In the laboratory, Cr (Im-3m, 2 atoms per cell, bulk) shows a volume of the unit cell of 23.89 Å³.
In the laboratory, GaAs (zincblende, F-43m, Z = 4, 298 K) shows a volume of the unit cell of 181.3 Å³.
According to lab measurements, CaAlSi (hexagonal 1H, flat AlSi planes, P-6m2, 3 atoms per cell, single crystal, synchrotron x-ray and neutron diffraction) has a volume of the unit cell of 67.3 Å³.
In the laboratory, SnHg6P4Cl6 (P213, Z = 4, diffraction) shows a volume of the unit cell of 1670 Å³.
According to lab measurements, Li3Sb (Na3As type, P63/mmc, 8 atoms per cell) has a volume of the unit cell of 159 Å³.
According to lab measurements, Lu3Fe5O12 (garnet, Ia-3d, 160 atoms per cell) has a volume of the unit cell of 1850 Å³.
In the laboratory, RbFeP2O7 (P21/c, Z = 4, 293 K, diffraction) shows a volume of the unit cell of 596 Å³.
In the laboratory, SrMg2FeH8 (P-3m1, 12 atoms per cell, powder X-ray diffraction) shows a volume of the unit cell of 116.3 Å³.
According to lab measurements, LiEu4C3I3N6 (P63/mmc, Z = 2, 293 K, diffraction) has a volume of the unit cell of 671.2 Å³.
In the laboratory, NbO2 (rutile type, P42/mnm, 6 atoms per cell, powder) shows a volume of the unit cell of 70.04 Å³.
According to lab measurements, C10H9I2N2O (P-1, Z = 2, 273 K, diffraction) has a volume of the unit cell of 662.4 Å³.
According to lab measurements, ZrB12 (D2f, Fm-3m, 52 atoms per cell) has a volume of the unit cell of 406.9 Å³.
According to lab measurements, Co2HfAl (Fm-3m, Z = 4) has a volume of the unit cell of 220.9 Å³.
In the laboratory, Fe3P2H2O10 (P21/c, Z = 2, 110 K, diffraction) shows a volume of the unit cell of 357 Å³.
According to lab measurements, MgO (periclase, Fm-3m, Z = 4, powder, from nitrate calcined at 700 C, 90 nm crystallites) has a volume of the unit cell of 74.67 Å³.
In the laboratory, LiScO2 (I41/amd, Z = 4, powder, synchrotron X-ray diffraction) shows a volume of the unit cell of 163.5 Å³.
In the laboratory, RbSmO2 (R-3m, hexagonal axes, Z = 3, diffraction) shows a volume of the unit cell of 218.8 Å³.
According to lab measurements, SrCuO2 (orthorhombic zigzag-chain, Cmcm, Z = 4, single crystal, Cmcm setting) has a volume of the unit cell of 229 Å³.
In the laboratory, ScNiB4 (Pbam, 24 atoms per cell, diffraction) shows a volume of the unit cell of 212.3 Å³.
According to lab measurements, Ni3Pb2S2 (shandite (β), R-3m, hexagonal axes, Z = 3, 298 K) has a volume of the unit cell of 367.8 Å³.
In the laboratory, CaCO3 (calcite, R-3c, hexagonal axes, 30 atoms per cell, powder, precipitated at 25 C, no additive, XRD) shows a volume of the unit cell of 369.1 Å³.
In the laboratory, C4H3HgI2N2 (Cmcm, 96 atoms per cell, 296 K, diffraction) shows a volume of the unit cell of 1670 Å³.
In the laboratory, Ni2Al3 (D5_13, P-3m1, 5 atoms per cell) shows a volume of the unit cell of 68.78 Å³.
According to lab measurements, BaNiO3 (P63/mmc, Z = 2, diffraction) has a volume of the unit cell of 132 Å³.
According to lab measurements, PbTe (rocksalt, Fm-3m, 8 atoms per cell, single crystal, 125 K, single-crystal x-ray diffraction) has a volume of the unit cell of 267.1 Å³.
In the laboratory, BaI2 (Pnma, Z = 4, quoted from Brackett et al.) shows a volume of the unit cell of 506.1 Å³.
According to lab measurements, HoH9C4N2O8 (Pca21, 96 atoms per cell, 290 K, diffraction) has a volume of the unit cell of 913.7 Å³.
In the laboratory, CeRh2 (MgCu2 type, Fd-3m, 24 atoms per cell, from Rh-rich alloy) shows a volume of the unit cell of 427.6 Å³.
In the laboratory, FeSe (tetragonal, LiOH type, P4/nmm, 4 atoms per cell, Fe-rich, 43.8 at.% Se) shows a volume of the unit cell of 78.71 Å³.
According to lab measurements, NdSi2Ru2 (I4/mmm, 10 atoms per cell, diffraction) has a volume of the unit cell of 168.6 Å³.
According to lab measurements, BaPd2Sb2 (ThCr2Si2 type, I4/mmm, 10 atoms per cell) has a volume of the unit cell of 240.5 Å³.
In the laboratory, KEuP4O12 (P21/c, 72 atoms per cell, 296 K, diffraction) shows a volume of the unit cell of 968.7 Å³.